Computed values

| formula | symmetry | case | theory | result | experiment |
|---|---|---|---|---|---|
| KLi2AcI6 | R3 | - | r²SCAN+rVV10 | field gradient Vzz (K) 0.79 ×10²¹ V/m²; field gradient's asymmetry (K) 0.00; quadrupole coupling size (K) 1.16 MHz; highest NQR line (K) 0.579 MHz; field gradient Vzz (Ac) 8.56 ×10²¹ V/m²; field gradient's asymmetry (Ac) 0.00 | - |
| Li<sub>2</sub>Sn<sub>2</sub>Zn | I4<sub>1</sub>/amd | - | r²SCAN | reflectance (450 nm) 57 %; reflectance (550 nm) 52 %; reflectance (633 nm) 52 %; reflectance (650 nm) 52 % | - |
| BLi<sub>2</sub>S<sub>4</sub>Sb | Pmn2<sub>1</sub> | - | r²SCAN shifted to the HSE06 gap | theoretical onset above band gap 0.50 eV; onset of direct absorption at 10 per μm 2.53 eV; direct absorption at 589 nm 0.00 per μm; efficiency of an ideal solar cell 0.5 μm thick by direct absorption 12.4 % | - |
| Bi<sub>4</sub>Fe<sub>3</sub>MnO<sub>12</sub> | P1 | - | r²SCAN+U | bulk modulus 106 GPa | - |
| B<sub>4</sub>Cr<sub>3</sub> | Immm | at 4 GPa | r²SCAN | lattice constant a 2.887 Å; lattice constant b 2.916 Å; lattice constant c 12.93 Å; density 6.076 g/cm³; mean distance to the nearest neighbour 1.911 Å; shortest distance from B to its first shell of neighbours 1.717 Å | B4Cr3 (Immm): a = 2.949, b = 2.992 Å (powder, X-ray diffraction, on the paper's own axes); B4Cr3 (Immm) at ambient pressure: density 5.76 g/cm³ (theoretical density) |
| AlAsCdSe | R3m | holes | r²SCAN + SOC | highest power factor over relaxation time (with a coefficient of at least 100 microvolt per K, 300 K) 6.3 ×10¹⁰ W/(m K² s); highest power factor over relaxation time (with a coefficient of at least 100 microvolt per K, 600 K) 24 ×10¹⁰ W/(m K² s) | - |
| Mn<sub>3</sub>Pd<sub>5</sub> | Cmmm | - | GGA-PBEsol | plasma energy (carriers by spin, majority) 3.2 eV; states at Fermi level (carriers by spin, majority) 0.20 per eV per atom; electron phonon coupling lambda (carriers by spin, majority) 0.12; transport electron phonon coupling (carriers by spin, majority) 0.11; plasma energy (carriers by spin, minority) 2.5 eV; states at Fermi level (carriers by spin, minority) 0.29 per eV per atom | - |
| Os<sub>3</sub>Pu<sub>2</sub>Si | R-3m | - | r²SCAN | site moments (Pu) 4.61 μB; site moments (Os) -0.65 μB | - |